1. barium iron silver oxide (Ba2FeAgO6) (Fm-3m): PBEsol (remark: not the ground state) lowest q = 0 optical phonon frequency ν_opt (minus sign if imaginary) 80.54 cm⁻¹
2. potassium lithium thorium oxide (K2Li2ThO4) (C2/m): r2SCAN lowest q = 0 optical phonon frequency ν_opt (minus sign if imaginary) 86.40 cm⁻¹, mean electronic dielectric constant ε∞ 3.018, zero-frequency electronic refractive index (directional average) 1.737
3. francium yttrium silver fluoride (Fr2YAgF6) (Fm-3m): r2SCAN Ag 4d orbital occupancy per atom 10, normalized first moment of the occupied Ag 4d projected density of states about the VBM -0.62 eV, Y 4d orbital occupancy per atom 1.0, normalized first moment of the occupied Y 4d projected density of states about the VBM -4.09 eV, F 2p orbital occupancy per atom 5.7, normalized first moment of the occupied F 2p projected density of states about the VBM -3.27 eV
4. silver chromium neptunium oxide (AgCrNpO6) (P-31c): r2SCAN formation energy -2.0 eV/atom
5. Mn3Cm2Sb3O14 (C2/m): r²SCAN+U spin splitting between the valence band edges 0.15 eV, absolute difference between majority- and minority-spin CBM energies 0.48 eV
6. triclinic Ag2Mo2O7: HSE06 computed VBM–CBM gap 3.4 eV [lab value: band gap = 2.63 eV (diffuse reflectance)]
7. cobalt gallium oxide (CoGa2O4) (P4_122): HSE06 magnitude of the largest Co magnetic moment within atomic spheres 2.61 μ_B
8. Gd(SO4)F (Pnma): r2SCAN mean Gd spin moment together with the spin it induces in its surroundings 7 μ_B
9. Sr-Cu-Zn compound Sr3Cu4Zn2 (C2/m): r2SCAN electronic density of states at the Fermi level N(EF) 0.56 per eV per atom
10. YRuIn2 (Cmcm): r2SCAN reflectance at 450 nm 56 %, reflectance at 550 nm 49 %, reflectance at 633 nm 49 %, reflectance at 650 nm 49 %
11. magnesium manganese iron oxide (MgMn5FeO12) (P1): r²SCAN+U+rVV10 main component Vzz of the EFG tensor at Mg -0.94 ×10²¹ V/m², (Vxx − Vyy)/Vzz at the Mg site 0.24, modulus of the magnesium nuclear quadrupole coupling e²Qq/h 4.51 MHz, highest zero-field quadrupole resonance frequency of the Mg nuclei 1.34 MHz, main component Vzz of the EFG tensor at Fe 4.59 ×10²¹ V/m², (Vxx − Vyy)/Vzz at the Fe site 0.20
12. Au(001) on BaWO4(001) (scheelite structure): r²SCAN+rVV10 with HSE06 band edges electron Schottky barrier 2.76 eV